Calculated properties

[evGW0@r2SCAN] CdAuF5 in P-1, -0.75% biaxial strain in the (001) plane: computed bandgap = 6.5 eV
[r2SCAN] Mg2CdO3 in Cc: m*_DOS (electrons) = 0.32 mₑ, CB effective density of states at 300 K = 4.5e+18 per cm³, spacing of the two lowest CBs = 3.98 eV, effective hole mass = 4.9 mₑ, valence band DOS mass = 7.5 mₑ, Nv at 300 K = 5.2e+20 per cm³
[HSE06 + spin-orbit coupling] CaCdPb in P-62m, p-type transport: maximum PF/τ at 300 K = 0.32 ×10¹⁰ W/(m K² s)
[vdW-DF3-opt1] Li3AuI4 in Amm2: hole effective mass (harmonic mean over directions) = 0.666 mₑ
[r2SCAN+rVV10] C16H19BrN2O in P-1: convex hull distance ΔE_hull = 181 meV/atom, E_coh per atom = 4.77 eV/atom, crystal density = 1.64 g/cm³
[LDA] β-beryllium oxide, [110] axis strained uniaxially by +2%: lowest zone-centre optic mode frequency (negative when imaginary) = 186.0 cm⁻¹
[PBEsol] Ba3Ti2SnO9 in P-3m1 (remark: doubtful): conduction-band effective mass = 1.36 mₑ
[GLLB-SC] ordered Mg0.5Cd0.5S0.25Se0.75 in P3m1: hole effective mass (harmonic mean over directions) = 0.502 mₑ
[r2SCAN] beryllium silicate in I-42m: computed direct gap Eg^dir = 7.36 eV [observed: Be2SiO4 (R-3): band gap = 8.5 eV (single crystal, 300 K, estimate from VUV reflection and luminescence excitation spectra)]
[r2SCAN] gallium(II) sulfide in Pnnm: volume = 23 Å3/atom [observed: GaS (P63/mmc): volume = 21.57 Å³/atom (diffraction)]
[rev-vdW-DF2] ZrPt2S4Se2 in P3m1: volume = 20 Å3/atom
[LDA] Ca6SO2Cl6 in P-31m (remark: doubtful: it includes the strain energy of another functional's geometry): E_f = -2.6 eV/atom
[r2SCAN+rVV10] PdSiSe3 in C2/m: crystal density = 5.17 g/cm³, formation energy with respect to competing phases = -1 meV/atom, E_coh per atom = 3.93 eV/atom
[mBEEF] Hf2ZrSe5S in Cm: E_f = -1.4 eV/atom
[r2SCAN] Ag2ZrSe3 in P1: elastic constant C24 = 1.9 GPa, elastic constant C25 = 0.0 GPa, elastic constant C26 = 8.9 GPa, elastic constant C34 = 2.2 GPa, elastic constant C35 = -1.4 GPa, elastic constant C36 = 3.1 GPa
[r2SCAN+rVV10] amorphous Zn65Al14Si13Sn8 oxide (remark: a learned potential made the glass): harmonic specific heat at 500 K = 0.625 J/g·K, harmonic specific heat at 600 K = 0.648 J/g·K
[r2SCAN] Co6Ge2C in P4/mmm: Vzz at the Ge nucleus = -0.75 ×10²¹ V/m², asymmetry parameter of the electric field gradient at Ge = 0.00, Ge quadrupolar coupling magnitude = 3.57 MHz, highest-frequency Ge NQR line = 0.595 MHz, Vzz at the C nucleus = 0.37 ×10²¹ V/m², asymmetry parameter of the electric field gradient at C = 0.00
[HSEsol] BaCa2Br6 in P-31m, (11-20) surface, 3.7 Å film: surface IP = 7.5 eV
[r2SCAN] V7Al in R-3m: plasma frequency ωp = 3.71 eV, square root of the mean-square Fermi velocity = 2.44 ×10⁵ m/s, bulk resistivity × electron mean free path = 9.46 ×10⁻¹⁶ Ω m², lowest Drude plasma frequency = 3.69 eV, largest principal plasma frequency = 3.76 eV, resistivity–mean free path product along the best axis = 9.35 ×10⁻¹⁶ Ω m²
[HSE06] BaAu2InBi in I-4m2: computed band gap including spin-orbit coupling = 0.00 eV
[r2SCAN+rVV10] Y2SiCl2 in P-3m1: Vzz at the Y nucleus = 2.11 ×10²¹ V/m², asymmetry parameter of the electric field gradient at Y = 0.00, Vzz at the Si nucleus = -0.56 ×10²¹ V/m², asymmetry parameter of the electric field gradient at Si = 0.00, Vzz at the Cl nucleus = -2.05 ×10²¹ V/m², asymmetry parameter of the electric field gradient at Cl = 0.00
[r2SCAN] PtCu6Zn in P4/mmm: Vzz at the Zn nucleus = -1.73 ×10²¹ V/m², asymmetry parameter of the electric field gradient at Zn = 0.00, Zn quadrupolar coupling magnitude = 5.09 MHz, highest-frequency Zn NQR line = 1.53 MHz
[r2SCAN] beryllium telluride in F-43m, shear strain of +2.25% between the [110] and [001] directions: mean NN distance = 2.436 Å, shortest Be–X distance (X in the first shell) = 2.436 Å, d_max from Be to its first coordination shell = 2.464 Å
[r2SCAN+rVV10] TlAuI2Br6 in P-1: convex hull distance ΔE_hull = 46 meV/atom, E_coh per atom = 2.07 eV/atom, crystal density = 5.31 g/cm³, formation energy E_f calculated with spin–orbit coupling (SOC) = -0.256 eV/atom